Simulation summary

At the r²SCAN level, CaK<sub>2</sub>O<sub>6</sub>Se<sub>2</sub> in R-3m shows a volume of 16.6 Å^3/atom. According to r²SCAN+rVV10, CdLuRbSe3 in No. 63 has a volume of 28.6 Å^3/atom. According to r²SCAN+U+rVV10, Cl<sub>4</sub>Fe<sub>2</sub>O in C2/m has a volume of 21.4 Å^3/atom. According to r²SCAN, ClH<sub>3</sub>Na<sub>4</sub> in R-3m has a volume of 16.2 Å^3/atom. At the r²SCAN level, N<sub>2</sub>Sc<sub>4</sub>SnZn in P-6m2 shows a volume of 16.4 Å^3/atom. At the GGA-PBEsol level, O<sub>3</sub>SrTi in P4mm shows a volume of 11.8 Å^3/atom. As measured, O3SrTi (Pm-3m) has a volume of 11.91 Å³/atom (diffraction). According to GGA-PBEsol, Cu4Cd2HfSnS8 in Amm2 (+1.6% uniaxial strain along [100]) has a volume of 20.8 Å^3/atom. According to r²SCAN, Ba<sub>5</sub>Ga<sub>6</sub>O<sub>14</sub> in P2<sub>1</sub>/c has a volume of 16.1 Å^3/atom. According to PET-MAD-S 1.6 (machine-learned potential), In<sub>2</sub>Lu<sub>6</sub>O in Fm-3m has a volume of 23.0 Å^3/atom. According to r²SCAN, Ge<sub>3</sub>Sn in R-3m has a volume of 25.8 Å^3/atom. At the SevenNet-l3i5 (machine-learned potential) level, BiInS<sub>2</sub> in C2/m (at 4 GPa) (remark: doubtful) shows a volume of 24.7 Å^3/atom. According to GGA-PBEsol, In5P4Sb in I-4m2 (-1% biaxial strain in the (001) plane) has a volume of 26.8 Å^3/atom.